1. uvarovite garnet Ca3Cr2Si3O12: vdW-DF-cx atomic volume 10.8 Å³/atom [experiment: volume 10.79 Å³/atom (diffraction)]
2. tetragonal Ca4La2Sb3O2 (I4/mmm): r2SCAN+rVV10 intensity reflection coefficient at 450 nm 33 %, intensity reflection coefficient at 550 nm 34 %, intensity reflection coefficient at 633 nm 28 %, intensity reflection coefficient at 650 nm 28 %
3. monoclinic C8H12CdN8O4 (P21/c): hybrid DFT (HSE06) calculated smallest direct gap 4.44 eV, calculated SOC-corrected band gap 4.03 eV
4. Co3Al2Si3O12 (Ia-3d): revTPSS (remark: in its own antiferromagnetic order) magnetization M 0.00 Bohr magnetons per atom
5. BaRhBi (C2/m): r2SCAN+rVV10 G-modulus 19.2 GPa, Young's modulus E 50.2 GPa, Poisson's coefficient ν 0.31, ρ 8.43 g/cm^3, bulk modulus B 40.6 GPa, universal anisotropy factor AU 0.85
6. monoclinic Ba7PtAu3 (Cm): DFT (r2SCAN) worst-axis ρ0λ 51.9 ×10⁻¹⁶ Ω m²
7. trigonal RuRh7Pt4 (P-3m1): DFT (r2SCAN) calculated SOC-corrected band gap 0.00 eV
8. monoclinic Tl2Se3 (010) surface (C2/c), film 6.3 angstroms in thickness: DFT (r2SCAN) surface electron affinity (EA) 3.63 eV
9. monoclinic Ba2InGe (P21/m): DFT (r2SCAN) energy above hull (E_hull) 22 meV/atom, cohesive energy 3.23 eV atom⁻¹, ρ 5.12 g/cm^3
10. monoclinic Ca2Pd2Ag3 (C2/m): DFT (r2SCAN) spectral extent of optical hyperbolicity 0.00 eV, absorptive part ε2 of the interband dielectric function averaged from 800 to 2500 nm 31
11. monoclinic ordered CdS0.2Te0.8 (Cm), v_Cd⁰ defect (site 3 of 5), supercell of 30 atoms: r2SCAN+D4 calculated widest band gap in the vicinity of the Fermi level 1.089 eV, calculated E_LUMO − E_HOMO 0.000 eV
12. tetragonal AgBiMo4O14 (I4): DFT (r2SCAN) (remark: has imaginary modes; without LO-TO splitting) maximum zone-center phonon frequency (no LO-TO splitting) 977 cm^-1
13. triclinic BaLaMnNbO6 (P1), T = 300 K: r2SCAN+U 50% quantile of the κL-weighted phonon frequency distribution for a 100 nm grain size 59 cm^-1, 90% quantile of the κL-weighted phonon frequency distribution for a 100 nm grain size 217 cm^-1
14. orthorhombic HfCoIn (Cmcm): DFT (r2SCAN) absorption cross section per unit volume of a small sphere in water from 400 to 700 nm 13 μm²/μm³, absorption cross section per unit volume of a small sphere in water from 700 to 1350 nm 5.3 μm²/μm³
15. La3CuSiS7 (P63), Cu vacancy: r2SCAN with HSE06 band edges (remark: further charges may be stable) E_ZPL (electron capture, initial charge 0) 2.25 eV, relaxation energy E_rel (electron capture, initial charge 0) 0.31 eV, average vibrational quantum for electron capture by a centre of charge 0 24 meV, lower bound on the electron–phonon coupling strength (Huang–Rhys S) for electron capture at defect charge 0 13.1, configuration-coordinate crossing-point barrier for electron capture by the 0 charge state 3.02 eV, peak emission energy Eem for electron capture at charge 0 (if radiative) 1.94 eV
16. hexagonal CaGaSn (P63/mmc), CB electrons: HSE06+SOC maximum power factor per unit relaxation time (PF/τ) at 600 K 13 ×10¹⁰ W/(m K² s), maximum power factor per unit relaxation time (PF/τ) at 900 K 27 ×10¹⁰ W/(m K² s)